First-principles data

Calculations on MoFeC [#33] with DFT-r2SCAN yield a maximum magnetic moment on an individual atom of 2.43 μ_B, a magnetic polarization J of 0.00 T, an unsigned degree of spin polarisation at E_F of 0.00 % and an E(lowest non-FM order) − E(FM) of -11.2 meV per magnetic atom.
In the lab, Fe4N (perovskite type, Pm-3m) shows an ordered moment of 2 μB (for Fe, Fe(f) site). In the lab, Fe4N (γ', Pm-3m) shows a saturation magnetisation of 1.8 T (298 K). Calculations on Fe4N [#64] with DFT-PBEsol yield a maximum magnetic moment on an individual atom of 2.92 μ_B, a magnetic polarization J of 1.81 T, an unsigned degree of spin polarisation at E_F of 28 % and an E(lowest non-FM order) − E(FM) of 8 meV per magnetic atom.
Calculations on SmFe2Al [Pmma] with DFT-r2SCAN (remark: 4f moments left out; the magnetic order is undecided) yield a maximum magnetic moment on an individual atom of 2.51 μ_B, a magnetic polarization J of 0.68 T, an unsigned degree of spin polarisation at E_F of 3 % and an E(lowest non-FM order) − E(FM) of 3 meV per magnetic atom.
With DFT-r2SCAN, we obtain for YFeInGaN4 [#29] a maximum magnetic moment on an individual atom of 3.11 μ_B, a magnetic polarization J of 0.00 T and an E(lowest non-FM order) − E(FM) of -494 meV per magnetic atom.
Measurements on HoMn2Si2 (I4/mmm) find a saturation moment per atom of 1.33 μB (ThCr2Si2 type, powder, 4.2 K, at 20 kOe, Faraday method). Calculations on HoMn2Si2 [#139] with DFT-r2SCAN (remark: 4f moments left out) yield a maximum magnetic moment on an individual atom of 2.35 μ_B, a magnetic polarization J of 0.00 T, an unsigned degree of spin polarisation at E_F of 0.00 % and an E(lowest non-FM order) − E(FM) of -30 meV per magnetic atom.
With DFT-r2SCAN, we obtain for Mn7OsIr2Ga2 [#115] a maximum magnetic moment on an individual atom of 3.70 μ_B, a magnetic polarization J of 0.23 T, an unsigned degree of spin polarisation at E_F of 9 % and an E(lowest non-FM order) − E(FM) of -249 meV per magnetic atom.
Calculations on Mn5FeCo4 [#123] with DFT-r2SCAN (remark: the magnetic order is undecided) yield a maximum magnetic moment on an individual atom of 3.22 μ_B, a magnetic polarization J of 1.78 T, an unsigned degree of spin polarisation at E_F of 65 % and an E(lowest non-FM order) − E(FM) of -1 meV per magnetic atom.
With DFT-r2SCAN, we obtain for TiRuO4 [#14] a maximum magnetic moment on an individual atom of 0.92 μ_B, a magnetic polarization J of 0.00 T and an E(lowest non-FM order) − E(FM) of -110 meV per magnetic atom.
Measurements on Fe3Ge (Pm-3m) find an ordered moment of 2.2 μB (for Fe, magnetization and Mossbauer spectroscopy) and a saturation moment per atom of 1.65 μB (cubic). With DFT-PBEsol, we obtain for L12 Fe3Ge a maximum magnetic moment on an individual atom of 2.12 μ_B, a magnetic polarization J of 1.58 T, an unsigned degree of spin polarisation at E_F of 70 % and an E(lowest non-FM order) − E(FM) of 90 meV per magnetic atom.
With DFT-r2SCAN, we obtain for TiFe4CoAl2 [#160] a maximum magnetic moment on an individual atom of 2.78 μ_B, a magnetic polarization J of 1.08 T, an unsigned degree of spin polarisation at E_F of 47 % and an E(lowest non-FM order) − E(FM) of 15 meV per magnetic atom.
With r2SCAN+rVV10, we obtain for NiSnSb2S6 [Pmn21] a maximum magnetic moment on an individual atom of 1.39 μ_B, a magnetic polarization J of 0.00 T and an E(lowest non-FM order) − E(FM) of -1 meV per magnetic atom.
Calculations on CrNbRuSe6 [Pc] with r2SCAN+rVV10 (remark: the magnetic order is undecided) yield a maximum magnetic moment on an individual atom of 2.78 μ_B, a magnetic polarization J of 0.00 T, an unsigned degree of spin polarisation at E_F of 0.00 % and an E(lowest non-FM order) − E(FM) of -2 meV per magnetic atom.
Calculations on MoTcBr7 [#13] with r2SCAN+rVV10 yield a maximum magnetic moment on an individual atom of 1.92 μ_B, a magnetic polarization J of 0.00 T and an E(lowest non-FM order) − E(FM) of -68 meV per magnetic atom.
With r2SCAN+U, we obtain for BiMn2SbO6 [Pnma] a maximum magnetic moment on an individual atom of 4.13 μ_B, a magnetic polarization J of 0.00 T and an E(lowest non-FM order) − E(FM) of -15 meV per magnetic atom.
Calculations on Cu2CoSiO5 [#12] with r2SCAN+U yield a maximum magnetic moment on an individual atom of 2.61 μ_B, a magnetic polarization J of 0.00 T and an E(lowest non-FM order) − E(FM) of -7 meV per magnetic atom.
With DFT-r2SCAN, we obtain for Fe5Ni4 [#139] a maximum magnetic moment on an individual atom of 3.00 μ_B, a magnetic polarization J of 1.95 T, an unsigned degree of spin polarisation at E_F of 33 % and an E(lowest non-FM order) − E(FM) of 103 meV per magnetic atom.